| Formula | Space group | Case | experiment | Method | Volume [Å³ per atom] |
|---|---|---|---|---|---|
| orthorhombic TiWNiSi3 | No. 38 | - | - | DFT-r2SCAN | 13.5 |
| wurtzite zinc sulphide | No. 186 | - | volume 19.81 Å³/atom (diffraction) | DFT-HSE06 | 20.0 |
| tetragonal ordered Ta0.5Nb0.5Pt7 | No. 123 | - | - | DFT-r2SCAN | 15.5 |
| rhombohedral Lu2PbI2 | No. 166 | under biaxial strain of -1.5% in the (0001) plane | - | optB88-vdW | 34.1 |
| ErPdBi | F-43m | - | - | BEEF-vdW | 25.5 |
| tetragonal Hf2Zr2PtAu3 | No. 107 | - | - | r2SCAN+SOC | 19.3 |
| DyYCu2O2Se2 | P4mm | - | - | DFT-r2SCAN | 16.3 |
| orthorhombic Pr2Cu2O5 | No. 55 | - | - | r2SCAN+U | 12.4 |
| tetragonal VTiCN | No. 109 | - | - | DFT-r2SCAN | 9.3 |
| monoclinic CaDy3CrMn3B16 | No. 6 | - | - | DFT-r2SCAN | 9.7 |
| moctezumite (PbUTe2O8) | - | - | volume 15.80 Å³/atom (diffraction) | r2SCAN+rVV10 | 15.4 |
| orthorhombic ZrSi4C2Ge3 | No. 44 | - | - | DFT-PBEsol | 16.7 |
| monoclinic Cd4SnGeO8 | No. 12 | under biaxial strain of +1.5% in the (010) plane | - | DFT-r2SCAN | 13.5 |
| orthorhombic CuInHfS3 | No. 63 | - | - | DFT-r2SCAN | 20.9 |
| tetragonal ZrCdIn2 | No. 123 | - | - | DFT-HSE06 | 21.6 |
| tetragonal HfAgCu | No. 123 | - | - | DFT-PBEsol | 16.3 |